Calculated properties

We ran r²SCAN on CaPt2Si (P6222) and found that its density of states at the Fermi level is 0.38 per eV per atom.
We ran r²SCAN on the (010) ScNbO4 surface (C2/c) (5.2 Å film) (remark: doubtful: the cells may differ in a second way, such as a distortion that only some of them made, so their differences needn't come from the stated change) and found that its calculated min. direct gap is 4.081 eV. In the lab, bulk ScNbO4 (monoclinic wolframite-type, P2/c) shows a band gap of 4.8 eV (powder, UV-vis diffuse reflectance).
When Sr5Ag2Au (I4/mcm) is calculated with r²SCAN, the number of electrons outside the atoms per formula unit is 0.22.
We ran r2SCAN+rVV10 shifted to the HSE06 gap on RbCu3Se2 (P-3m1) and found that its ordinary refractive index at 589 nm is 2.72 and its n (E ∥ c, λ = 589 nm) is 2.27.
We ran r2SCAN+rVV10 on Tl2NpCl4F2 (C2/m) and found that its energy above the convex hull is 30 meV per atom, its cohesive energy is 4.11 eV per atom, its mass per unit volume is 6.08 g/cm^3 and its formation energy E_f calculated with spin–orbit coupling (SOC) is -2.213 eV per atom.
We ran r²SCAN on ZrCo2Ni4 (I4/mmm) and found that its bulk resistivity times mean free path along the axis where the product is largest is 12.1 ×10⁻¹⁶ Ω m² and its degree of transport spin polarisation is 20 %.
When cubic perovskite CsHgF3 (Pm-3m) is calculated with r²SCAN, the E_form is -2.20 eV per atom.
When FeRh5Pt2 (I4/mmm) is calculated with r²SCAN, the largest magnetic moment from the spin density integrated over an atomic sphere is 3.39 Bohr magnetons.